Simulation summary

When orthorhombic Ti$_{3}$N$_{4}$ [Pnma] is calculated with PBEsol (remark: doubtful: the gap is so narrow that the bands may be crossed or inverted), the theoretical minimum vertical band gap is 0.084 eV.

When rhombohedral Sn$_{3}$SeS$_{5}$ [R3] is calculated with r2SCAN+D3(BJ), the theoretical minimum vertical band gap is 1.704 eV.

When a sheet of W2Se3Te [Pm] (1 layer) is calculated with HSE06+D3(BJ) (remark: doubtful), the theoretical minimum vertical band gap is 0.590 eV.

When trigonal H$_{2}$Mg$_{2}$O$_{3}$ [P$\bar{3}$m1] is calculated with rVV10, the theoretical minimum vertical band gap is 3.617 eV.

When Cs4AuAgAs2 [C2/m] is calculated with DD-RSH-CAM, the theoretical minimum vertical band gap is 2.003 eV.

When F₆NaRhSr [P312, No. 149] (+2.4% biaxial strain in the (0001) plane) is calculated with PBEsol, the theoretical minimum vertical band gap is 2.021 eV.

We ran r2SCAN+D3(BJ) on monoclinic ordered Cs$_{0.5}$K$_{0.5}$InO [Cm] and found that its theoretical minimum vertical band gap is 1.601 eV.

We ran HSE06 on orthorhombic Al$_{3}$BAs$_{3}$Sb [Amm2] (ε_[001] = -1%, uniaxial) and found that its theoretical minimum vertical band gap is 1.424 eV, its E(ε) − E(0) is 0.667 meV per atom and its uniaxial stress (tension positive) is -0.966 GPa.

We ran HSE06 on a (100)-oriented tetragonal Rb$_{2}$CuAuCl$_{6}$ surface [I4/mmm] (14.0-Å-thick slab) and found that its theoretical minimum vertical band gap is 1.582 eV.

We ran HSE06+D3 on monoclinic ordered BiSbS$_{0.5}$Te$_{2.5}$ [P2/m] ((001) biaxial strain, ε = +1%) and found that its theoretical minimum vertical band gap is 0.415 eV, its E(ε) − E(0) is 1.453 meV per atom and its ⟨σ$_{∥}$⟩ (tension positive) is 0.748 GPa.

We ran GW (G₀W₀@HSE06) on tetragonal PbHgSe$_{2}$ [I$\bar{4}$2d] and found that its theoretical minimum vertical band gap is 2.151 eV.

When TlInB2O6 [R-3] (-1% biaxial strain in the (11-20) plane) is calculated with BLYP, the theoretical minimum vertical band gap is 2.314 eV.

When orthorhombic ordered ZnS$_{0.6}$Se$_{0.2}$Te$_{0.2}$ [Imm2] is calculated with HSE06, the theoretical minimum vertical band gap is 2.099 eV, the G$_{Hill}$ is 30.63 GPa, the E$_{Hill}$ is 79.48 GPa, the Hill-averaged Poisson ratio is 0.297, the longitudinal sound speed in the polycrystalline material is 4.754 km s⁻¹ and the polycrystalline shear wave velocity is 2.553 km s⁻¹.

When rhombohedral ordered AlP$_{0.5}$Sb$_{0.5}$ [R3m] ((0001) biaxial strain, ε = -1.2%) is calculated with HSE06, the theoretical minimum vertical band gap is 1.128 eV.

We ran HSE06@PBE on tetragonal ordered Cd$_{0.75}$Zn$_{0.25}$Te [P$\bar{4}$m2] and found that its theoretical minimum vertical band gap is 1.578 eV.

We ran r2SCAN+SOC on tetragonal MgS [P4$_{2}$/mnm] and found that its theoretical minimum vertical band gap is 4.056 eV.

We ran HSE06 on rhombohedral ordered Cd$_{0.375}$Mg$_{0.625}$Te [R3m] and found that its theoretical minimum vertical band gap is 2.155 eV.

When InAlPAs [R3m] (-0.5% biaxial strain in the (0001) plane) is calculated with r²SCAN, the theoretical minimum vertical band gap is 1.752 eV.

When Hf4Rh4Sb3As [P-43m] is calculated with TASK, the theoretical minimum vertical band gap is 1.424 eV.

We ran GLLB-SC on hexagonal LiO [P63/mmc] (+1% biaxial strain in the (11-20) plane) and found that its theoretical minimum vertical band gap is 4.345 eV. Experiment gives unstrained LiO (P63/mmc) an optical gap of 3.0 eV (powder, 295 K, UV/Vis diffuse reflectance).

When Ga2TeS [R3m] (-3% uniaxial strain along [1-100], other dimensions held) is calculated with HSE06+D3, the theoretical minimum vertical band gap is 1.256 eV, the E(ε) − E(0) is 7.147 meV per atom and the uniaxial stress (tension positive) is -2.827 GPa.

When monoclinic LuYTa$_{2}$O$_{8}$ [P2] (cell parameters taken from LaYTa$_{2}$O$_{8}$) is calculated with HSE06, the theoretical minimum vertical band gap is 5.997 eV.

We ran HSE06 on rhombohedral Ba$_{2}$SrP$_{2}$O$_{8}$ [R$\bar{3}$m] and found that its theoretical minimum vertical band gap is 7.239 eV and its m$_{h}$* (harmonic average over directions) is 2.235 mₑ.

When trigonal LaAgCdAs$_{2}$ [P3m1] is calculated with HSE06, the theoretical minimum vertical band gap is 1.073 eV.

We ran HSE06 on tetragonal Ca$_{2}$TiGeO$_{6}$ [I4/m] and found that its theoretical minimum vertical band gap is 4.666 eV and its median energy of optical excitations is 9.965 eV.

When monoclinic HgCN$_{2}$ [P2$_{1}$/c] (under 4 GPa pressure) is calculated with rev-vdW-DF2, the theoretical minimum vertical band gap is 1.965 eV.

When tetragonal In$_{3}$GaAl$_{2}$As$_{6}$ [P$\bar{4}$m2] is calculated with PBEsol, the theoretical minimum vertical band gap is 0.357 eV.

When hexagonal Al$_{5}$C$_{3}$N [P6$_{3}$mc] ((0001) biaxial strain, ε = -2%) is calculated with PBEsol, the theoretical minimum vertical band gap is 1.504 eV.

We ran HSE06 on orthorhombic K$_{2}$PdSe$_{2}$ [Cmc2$_{1}$] and found that its theoretical minimum vertical band gap is 2.340 eV.

We ran HSE06 on tetragonal ordered ZnSe$_{0.125}$Te$_{0.875}$ [P$\bar{4}$m2] and found that its theoretical minimum vertical band gap is 2.131 eV.

We ran HSE06+D3 on triclinic ICl$_{3}$ [P$\bar{1}$] and found that its theoretical minimum vertical band gap is 2.995 eV and its m$_{h}$* (harmonic average over directions) is 2.256 mₑ.

When monoclinic K$_{2}$CuGaF$_{6}$ [C2/m] is calculated with HSE06, the theoretical minimum vertical band gap is 4.682 eV.